Computed values

Q: What does r²SCAN give for Cu$_{4}$Sn$_{4}$Sr$_{3}$ [#217]?
A: The atomic volume is 24.0 A^3/atom.

Task: estimate the HSE result for AlCu$_{2}$GaS$_{4}$ (110) [#82] (outermost layer CuAlS$_{2}$, subsurface CuGaS$_{2}$, from the bulk band edges).
Answer: surface ionization energy 6.22 eV

Q: What does r2SCAN+rVV10 give for BiGaSr [#62]?
A: The formation energy per atom is -0.66 eV per atom.

Q: What does HSE give for CaGe$_{2}$P$_{2}$ [#166]?
A: The calculated bandgap is 0.00 eV.

In the lab, MgWO4 (P2/c) shows a bulk modulus of 160 GPa (wolframite, powder, high-pressure x-ray diffraction).
Task: estimate the r2SCAN+U result for wolframite-type MgWO4 [P2/c].
Answer: compression modulus 150 GPa

Q: What does r2SCAN with spin–orbit coupling give for As$_{2}$S$_{2}$Se [#14] (remark: The undoped crystal's own electrons and holes change the coefficient by 10 μV/K or more up to 10¹⁸ per cm³ at 900 K, and the second set's often at heavier doping and lower temperature too. Those values hang on the gap, and on giving electrons and holes the same relaxation time. r2SCAN usually makes a gap too narrow. HSE06 gives these bands a gap of 1.80 eV)?
A: The relaxation-time-normalized electrical conductivity of the undoped crystal at 600 K is 2.8e-05 ×10¹⁸ per Ω m s and the relaxation-time-normalized electrical conductivity of the undoped crystal at 900 K is 0.0031 ×10¹⁸ per Ω m s.

Q: What does r2SCAN+U+rVV10 give for MoO$_{2}$Sn [#13]?
A: The formation energy per atom is -1.52 eV per atom.

Q: What does r2SCAN+rVV10 give for Ba$_{6}$Br$_{2}$P$_{2}$S [#12]?
A: The mean atoms-in-molecules (AIM) charge on Ba is 1.26 e, the mean atoms-in-molecules (AIM) charge on P is -1.93 e, the mean atoms-in-molecules (AIM) charge on S is -1.51 e and the mean atoms-in-molecules (AIM) charge on Br is -0.91 e.

Task: estimate the r²SCAN result for La2Cu2Zn [Cmmm].
Answer: n(Zn 3d) per atom summed over filled states 9.9 and centroid of the occupied Zn 3d PDOS (E$_{F}$ = 0) -7.13 eV

Task: estimate the r2SCAN+rVV10 result for C$_{6}$H$_{4}$BCl$_{3}$N$_{2}$Se [#12].
Answer: m$_{e}$* at 19° from the ab-plane normal 1.4 m_0, electron effective mass along b 9.0 m_0 and m$_{e}$* (19° from [100]) 12 m_0

Task: estimate the r2SCAN+rVV10 result for Bi4Te5S [Cm] (at 300 K).
Answer: median mean free path of heat carriers 28 nm, median v$_{g}$ of heat-carrying phonons 1.3 km s⁻¹ and median relaxation time τ of the heat carriers 20 ps

Task: estimate the r²SCAN result for Ag$_{3}$Al$_{4}$LiMg$_{4}$O$_{16}$Zn$_{4}$ [#1].
Answer: formation energy per atom -2.27 eV per atom

Task: estimate the r²SCAN result for GePdSc$_{2}$ (11$\bar{2}$) [#11].
Answer: work function Φ 4.01 eV

Task: estimate the r2SCAN+rVV10 result for Na$_{2}$PaSe$_{4}$Sn [#10].
Answer: magnetic moment 0.12 μB per atom

Task: estimate the r2SCAN+U result for CoO$_{4}$S [#63].
Answer: calculated bandgap 3.64 eV

Q: What does r²SCAN give for TiVWCr [F-43m]?
A: The compression modulus is 185 GPa.